| Crystal | Symmetry | Case | Theory | Remark | Result | lab value |
|---|---|---|---|---|---|---|
| trigonal ordered Cd0.25Hg0.5Zn0.25S | No. 156 | keeping the MgHg2ZnS4 lattice | HSE | - | calculated Eg (direct) 1.266 eV | - |
| orthorhombic scandium silicide Sc2Si | No. 62 | - | r²SCAN | - | calculated electronic band gap 0.00 eV | - |
| triclinic LaTeO3F | No. 2 | under uniaxial strain of +0.5% in the [100] direction | HSE06+BSE | doubtful | binding energy of the first direct exciton 1.252 eV; optical gap (lowest bright exciton) 3.864 eV; n(589 nm) with excitonic effects 1.906 | - |
| orthorhombic bismuth gold telluride BiAuTe2 | No. 62 | - | r2SCAN+rVV10 | - | shortest Au–Te distance 2.67 angstrom; shortest Bi–Te distance 2.96 angstrom | - |
| orthorhombic barium copper magnesium selenide BaCuMg2Se4 | No. 63 | - | r²SCAN | - | average Bader volume per Ba atom 26.4 Å3; average Bader volume per Cu atom 13.4 Å3; average Bader volume per Mg atom 6.4 Å3; average Bader volume per Se atom 34.2 Å3 | - |
| rhombohedral Eu2AsI | No. 166 | - | r2SCAN+rVV10 | - | electron occupation of the 5d subshell per europium atom 1.5; electron occupation of the 4f subshell per europium atom 6.9; EF-referenced center of mass of the occupied Eu 4f partial DOS -0.25 eV; electron occupation of the 4s subshell per arsenic atom 1.4; EF-referenced center of mass of the occupied As 4s partial DOS -10.23 eV; electron occupation of the 4p subshell per arsenic atom 3.9 | - |
| C15 ZrCr2 | No. 227 | - | MACE-MPA-0 (machine-learned potential) | - | cell volume per atom 15.4 A^3/atom | volume = 15.65 Å³/atom (diffraction) |
| cubic yttrium gold antimonide YAu4Sb | No. 216 | - | r²SCAN | - | reflectance at 450 nm 56 %; reflectance at 550 nm 62 %; reflectance at 633 nm 59 %; reflectance at 650 nm 57 % | - |
| trigonal lithium titanium oxide Li2Ti4O9 | No. 165 | - | r2SCANh | - | heat of formation -3.17 eV/atom | - |
| NiGe | P4/nmm | - | r²SCAN | - | cell volume per atom 13.0 A^3/atom | NiGe (Pnma): volume = 13.40 Å³/atom (diffraction) |
| tetragonal intermetallic Lu3Ru2Hg | No. 123 | - | r²SCAN | - | hyperbolic spectral bandwidth Δ(ħω) 0.00 eV; mean imaginary dielectric constant ε₂ due to interband transitions at wavelengths of 800 to 2500 nm 18 | - |
| tetragonal CuAl3P2S2 | No. 115 | keeping the CuAl3P2Se2 lattice | GGA-PBEsol | - | B0 60 GPa | - |